Calculated properties

Compound & Symmetry & System & Method & Result & experiment \\
\hline
CoK$_{2}$Cl$_{4}$ & P2$_{1}$/c & - & r2SCAN+U+rVV10 and HSE06 & ε$_{s}$ 5.5 & - \\
rutile SnO$_{2}$ & - & nearest-neighbor Zn$_{Sn}$–In$_{Sn}$ pair & DFT-r2SCAN & binding energy (In$_{Sn}$′ + Zn$_{Sn}$′ -> (In$_{Sn}$–Zn$_{Sn}$)′′, energy cost of separating the pair) -0.23 eV; binding energy (In$_{Sn}$′ + Zn$_{Sn}$′′ -> (In$_{Sn}$–Zn$_{Sn}$)′′′, energy cost of separating the pair) -0.74 eV & - \\
Na3BiO4 & P2/c & - & DFT-HSE06 & calculated E$_{g}$ 2.58 eV & band gap 2.61 eV (monoclinic, powder) \\
Ga$_{3}$In$_{2}$P$_{4}$Sb & R3m & +1.6% biaxial strain in the (0001) plane & DFT-r2SCAN & mean atomic volume 24.7 Å³/atom & - \\